DFT results

With PET-OMat-S (machine-learned potential), we obtain for GaAlN2 (P4/mmm) (at 10 GPa) a V/N of 8.7 A^3/atom.
With r2SCAN, we obtain for zinc oxide (ZnO2) (Pa-3) an ε(0) of 9.9.
Calculations on beryllium zinc sulfide (BeZn3S4) (P-43m) with PET-OMAD-S (machine-learned potential) yield a bulk modulus of 80 GPa.
With r2SCAN, we obtain for KNaAl2Te4 (I422) a V/N of 31.2 A^3/atom.
With r2SCAN, we obtain for bismuth manganese iron oxide (Bi4Mn2Fe2O11) (P1) a magnetic moment of 0.00 μB/atom.
With r2SCAN+rVV10 fit to orders, Monte Carlo, we obtain for magnesium cobalt telluride (MgCoTe2) (I-42d) (transition: Néel) a Néel point from a spin-model fit to magnetic orders of 210 K.
With PBEsol, we obtain for titanium molybdenum vanadium carbide (TiMoVC2) (R3m) (remark: without LO-TO splitting) an ω_max(Γ) of 690 cm-1.
With PBEsol, we obtain for zinc oxide (ZnO) (F-43m) (-4.5% uniaxial strain parallel to [111]) a V/N of 11.6 A^3/atom. Experimentally, unstrained ZnO (P63mc) has a volume of 11.90 Å³/atom (293 K, diffraction).
Calculations on cesium zinc chloride (CsZnCl3) (Pm-3m) with r2SCAN yield a V/N of 25.2 A^3/atom.
Calculations on CsBrO3 (R3m) with r2SCAN yield a V/N of 20.2 A^3/atom.
With r2SCAN, we obtain for intermetallic MgCdIn (I41/amd) a calculated bandgap of 0.00 eV.
With r2SCAN+rVV10, we obtain for cesium bismuth chloride (Cs2BiCl6) (I4/mmm) a highest magnetic moment on any atom of 0.10 μ_B, a J_s of 0.00 T and an abs((N_↑ − N_↓)/(N_↑ + N_↓)) at E_F of 0.0 %.